Simulation summary

1. Ta$_{2}$V$_{0.75}$Fe$_{0.25}$O$_{6}$ (P4$_{2}$/mnm), randomly mixed alloy: HSE calculated energy gap 1.58 eV
2. C$_{5}$H$_{10}$ClN$_{3}$ (P2$_{1}$/c): HSE calculated energy gap 5.55 eV
3. Ca3 Cu2 Hg2 P4 (P$\bar{3}$m1): LDA (remark: doubtful: the gap is so narrow that the bands may be crossed or inverted) calculated energy gap 0.07 eV
4. Cu6ZnGe (P-6m2): r²SCAN calculated energy gap 0.00 eV
5. 2H delafossite CuAlO$_{2}$: r²SCAN+U calculated energy gap 2.58 eV
6. FeSb2 (I4/mcm): TM calculated energy gap 0.00 eV [measured: FeSb2 (Pnnm): band gap = 0.03 eV (single crystal, thermally activated resistivity)]
7. N6 Ti4 Y1 (Cmcm): r²SCAN calculated energy gap 0.00 eV
8. Al3 Co2 Fe2 Si1 (P4/mmm), P4/mmm order with 17% unlike pairs: r²SCAN (remark: doubtful) calculated energy gap 0.00 eV
9. Cs1 Rb1 S4 Sn2 Sr1 (Cm): GW (G0W0@HSE06) calculated energy gap 1.98 eV
10. Au1 Ba1 Cu5 P2 (P4/mmm): HSE calculated energy gap 0.00 eV
11. CrPtGa (P3m1): HSE calculated energy gap 0.00 eV
12. Bi3 S1 Se3 (P2$_{1}$/m): r²SCAN+rVV10 calculated energy gap 0.00 eV
13. Au1 Sn1 (P6/mmm): r²SCAN calculated energy gap 0.00 eV [measured: Au1 Sn1 (B8_1, P63/mmc): band gap = 0 eV (a metal, no gap)]
14. CaO2 (I4/mmm), at 4 GPa: LDA calculated energy gap 2.63 eV
15. Au1 Co1 Cu4 Sn6 (P$\bar{3}$m1): HISS calculated energy gap 0.00 eV
16. Ga1 O6 Sb1 Sr2 (I4/m): HSE calculated energy gap 3.34 eV [measured: band gap = 3.83 eV (B-site ordered tetragonal double perovskite, powder, 300 K, diffuse reflectance)]